DFT results

Crystal & Symmetry & System & Method & Remark & Result & expt. \\
\hline
Bi2 Gd6 Os1 & P-62m & - & r²SCAN+rVV10 & - & computed band gap 0.0 eV & - \\
TiAgIr2 & P4/mmm & on the lattice of TiAgAl2 & DFT (PBE) & - & density of states within about 0.2 eV of the Fermi level 0.894 states/eV per atom; mean Fermi velocity 2.783 10⁵ m/s & - \\
C & Fd-3m & -0.8% biaxial strain in the (001) plane & RPBE & - & volume 6 Å³ per atom & unstrained C (Fd-3m): volume = 5.67 Å³/atom (323 K, diffraction) \\
O5 Ta1 V1 & Cmcm & - & r²SCAN+rVV10 & - & density 6.21 g/cm³; cohesive energy 6.63 eV/atom & - \\
Ge3 Pd1 Sr1 & I4mm & - & r2SCAN meta-GGA & - & density 6.62 g/cm³; energy above competing phases -14 meV/atom; cohesive energy 4.07 eV/atom; states at Fermi level 0.34 per eV per atom & - \\
Ca1 Li2 Rh1 & Fm-3m & - & r2SCAN meta-GGA & - & density 3.80 g/cm³; energy above competing phases 144 meV/atom; cohesive energy 2.73 eV/atom; states at Fermi level 0.47 per eV per atom & - \\
HfF2 & I4/mmm & - & DFT-LDA & - & volume 12 Å³ per atom & - \\
In1 Pd3 Se2 Tl1 & R-3m & - & DFT (PBE) & - & volume 21 Å³ per atom & - \\
Bi4 In1 Sb1 Te9 & Cm & - & MACE-MPA-0+D3(BJ) (machine-learned potential) & - & shear modulus (Hill average) 16.57 GPa; Young's modulus (Hill average) 43.21 GPa & - \\
Li4 O3 & C2/m & - & r2SCAN meta-GGA & - & shear modulus 50 GPa; Young's modulus 124 GPa & - \\
ordered Zr0.25Hf0.75C & Pmmm & - & DFT (PBEsol) & - & volume 12 Å³ per atom & - \\
Li1 Pd2 Ti1 & P4/mmm & - & r²SCAN, for the best-conducting or the mean polarisation & above a zero of ε1 at 1.16 eV that is too damped to count & energy of the lowest plasmon for the best-conducting or the mean polarisation 9.86 eV & - \\
Cl2 Li3 N3 & C2/m & - & r2SCAN meta-GGA & - & electronic permittivity 2.73; lowest optical vibration 113 cm⁻¹; highest vibration at Γ, with the longitudinal shift 2253 cm⁻¹; frequency of Li in step with its own copies 274 cm⁻¹ & - \\
B2PSb & R3m & +3% uniaxial strain along [0001] & PBE+D3 & - & energy relative to the unstrained cell 11.90 meV/atom; uniaxial stress, positive in tension 8.486 GPa & - \\
zinc gallium selenide & P-42m & - & r²SCAN+rVV10 & - & density 5.24 g/cm³; energy above competing phases 7 meV/atom; cohesive energy 3.40 eV/atom & ZnGa2Se4 (phase not stated): density = 5.21 g/cm³ (defect chalcopyrite structure uncertain) \\
Cu2 Ge1 Se4 Sr1 & Ama2 & compare: mixture & LDA against the same mixture & - & energy in LDA above the mixture of its competing phases 10 meV per atom & - \\
fcc silver & - & biaxially strained by +1.5% in the (001) plane & PBEsol+SOC & doubtful: the k-mesh, or the interpolation on it, may be too coarse & energy relative to the unstrained cell 0.057 meV/atom; mean in-plane stress, positive in tension 0.512 GPa & - \\
Cl3 Rb1 Sc1 & P63/mmc & - & r²SCAN+rVV10 & - & largest atomic moment 0.12 μB; magnetisation 0.02 T; size of the spin polarisation at Fermi level 52 % & - \\
Ag2 S4 Sc1 V1 & C2/m & - & r2SCAN meta-GGA & - & computed least direct gap 0.17 eV & - \\
Cs1 Fe1 O2 & I-42d & - & r²SCAN linear response, Monte Carlo & - & Néel temperature by linear response 1116 K & - \\
Zn4TeCl6 & F-43m & - & r2SCAN meta-GGA & - & density 2.78 g/cm³; energy above competing phases 10 meV/atom; cohesive energy 2.67 eV/atom & - \\
NaCl-type lithium iodide & - & biaxially strained by -0.75% in the (001) plane & DFT-LDA & - & hole mass (harmonic mean over directions) 0.626 m_e; energy relative to the unstrained cell 0.517 meV/atom; mean in-plane stress, positive in tension -0.436 GPa & - \\
Cu1 Ni2 O4 & Fd-3m & - & DFT (PBEsol) & - & net moment 0.1 μB per atom & - \\
3R-molybdenum disulfide & - & atomically thin sheet, number of layers: 3 & DFT-LDA & - & cleavage energy 0.4 J/m² & - \\
D022 vanadium trialuminide & - & ε_[110] = +3%, uniaxial & DFT-LDA & - & volume 14 Å³ per atom & - \\
Au7 Pd2 Sc3 & P4/mmm & spin-unpolarized & r2SCAN meta-GGA & - & density 13.55 g/cm³; cohesive energy 4.28 eV/atom; states at Fermi level 0.629 per eV per atom & - \\
C1 Cd1 O6 Re1 & P-1 & - & r2SCAN meta-GGA & without LO-TO splitting & top optical phonon 1655 cm⁻¹ & - \\
C2 N2 S3 Zr1 & C2/m & - & r²SCAN+rVV10 & - & computed least direct gap 1.76 eV & - \\
potassium tetrabromoplatinate(II) & P4/mmm & (001) biaxial strain, ε_∥ = +2%, ε_⊥ = 0 & r2SCAN meta-GGA & - & computed band gap 1.7 eV & - \\
Ag1 Ni1 O4 Ti1 & Imma & - & PBE+U & - & largest spin moment on one atom 1.710 μB & - \\
TaSiN2 & P3m1 & - & MACE-MPA-0 (machine-learned potential) & - & volume 11 Å³ per atom & - \\
In1 K1 Te2 & I4/mcm & - & DFT (PBEsol) & - & elastic constant C13 8.37 GPa; elastic constant C33 53.47 GPa; elastic constant C44 10.09 GPa; Poisson's ratio (Hill average) 0.247; longitudinal speed of sound in a polycrystal 2.616 km/s; transverse speed of sound in a polycrystal 1.517 km/s & - \\